{"formula": "Ra2AmMoO6", "sg": "Fmmm", "xc": "r2SCAN+U", "atomic volume [Å3/atom]": 15.9}
{"formula": "Ag2SrBaO4", "sg": "I4/mmm", "xc": "r²SCAN", "atomic volume [Å3/atom]": 15.8}
{"formula": "VMg3LiSi3P8", "sg": "P-4", "xc": "r²SCAN", "atomic volume [Å3/atom]": 20.8}
{"formula": "Cu6OF11", "sg": "P1", "xc": "r²SCAN", "atomic volume [Å3/atom]": 11.2}
{"formula": "AgNi4", "sg": "R-3m", "xc": "AM05", "atomic volume [Å3/atom]": 11.7}
{"formula": "LaCuSe2", "sg": "R-3m", "measured": "LaCuSe2 (P21/c): volume 23.06 Å³/atom (diffraction)", "xc": "GGA-PBEsol", "atomic volume [Å3/atom]": 32.6}
{"formula": "CrAlCu2O4", "sg": "P-3m1", "xc": "r2SCAN+U", "atomic volume [Å3/atom]": 10.4}
{"formula": "SnSrSeS", "sg": "Cm", "xc": "PET-OMAD-S (machine-learned potential)", "atomic volume [Å3/atom]": 27.0}